Experiment gives F7MnRbZr (P21/m) a volume of 15.07 Å³/atom (293 K, diffraction). r²SCAN+U gives F7MnRbZr in Cmcm a mean atomic volume of 15.2 Å3/atom.
DFT-HSE06 predicts that magnesium telluromolybdate in P21212 has a calculated smallest direct gap of 4.33 eV and a calculated band gap in the presence of spin-orbit coupling of 4.22 eV.
DFT-HSE06 predicts that B2CNNa in Pmma has a calculated smallest direct gap of 2.68 eV.
In the lab, Li3TaO4 (alloy, Fm-3m) shows a band gap of 4.65 eV. GW (G0W0 from r²SCAN) gives lithium orthotantalate in I-43m a calculated E_g of 7.15 eV.
HSE06@PBE gives ordered Ga0.5Al0.5N in P3m1 (-1.2% isotropic strain within the (0001) plane) a calculated E_g of 4.27 eV.
RPBE predicts that a (210)-oriented LaRhSi surface in P213 (remark: on (210), nearest to Si) has an activation barrier E_a for N2(ads) dissociation calculated with the RPBE functional of 0.62 eV.
LAK predicts that ordered Sc0.75Al0.25N in I4/mmm (+0.5% isotropic strain within the (001) plane) has a harmonic average of the effective mass of holes over crystal directions of 0.372 mₑ.
r²SCAN+rVV10 gives rock-salt PbTe in Fm-3m a min. optical phonon freq. of 35 cm-1 and a maximum phonon frequency ω_max at Γ (with NAC) of 119 cm-1.
Experimentally, BiMnO3 (monoclinic perovskite, C2) has an ordered moment of 3.2 μB (for Mn, 20 K, neutron powder diffraction). Experimentally, BiMnO3 (phase not stated) has a saturation moment per atom of 0.72 μB (polycrystal, bulk). r²SCAN+U predicts that bismuth manganite in R3 has a largest atomic magnetic moment of 3.84 Bohr magnetons, a saturation magnetisation μ_0M_s of 0.75 T and a magnitude of the spin polarization at the Fermi level of 100 %.
Experiment gives PbSe (Fm-3m) a density of 8.3 g/cm³ and a cohesive energy of 523 kJ/mol (heats of formation). DFT-PBE predicts that lead selenide in P4/nmm has a theoretical density of 7.87 g/cc, a decomposition energy ΔE_d (compound minus competing phases) of 172 meV per atom and a cohesive energy of 3.18 eV per atom.
DFT-PBE gives niobium indium carbide MAX phase in P63/mmc a density of states within about 0.2 eV of the Fermi energy of 0.455 states/eV per atom.
Experiment gives unstrained C (Fd-3m) an electronic permittivity of 5.7. Experiment gives unstrained C (diamond, Fd-3m) a refractive index of 2.42 (visible light). r²SCAN+D3(BJ) gives carbon in Fd-3m (-1.5% [110] uniaxial strain) a lowest zone-centre optic mode frequency (negative when imaginary) of 1330 cm-1, a direction-averaged optical dielectric constant of 5.752 and a mean long-wavelength refractive index of 2.398.
r²SCAN+rVV10 gives AlAu7Cu2O2Pt in P3m1 a net magnetic moment μ of 0.00 μ_B/atom.
r²SCAN+rVV10 gives AgI2S2Sr2 in I4/mmm a mean atomic volume of 29.2 Å3/atom.
vdW-DF predicts that AuGaNCl in R3m has a calculated E_g of 0.00 eV.
r²SCAN+U fit to orders, Monte Carlo predicts that CoF6Fe in P-1 (transition: Curie) has a Curie temperature T_C by total-energy mapping of 406 K.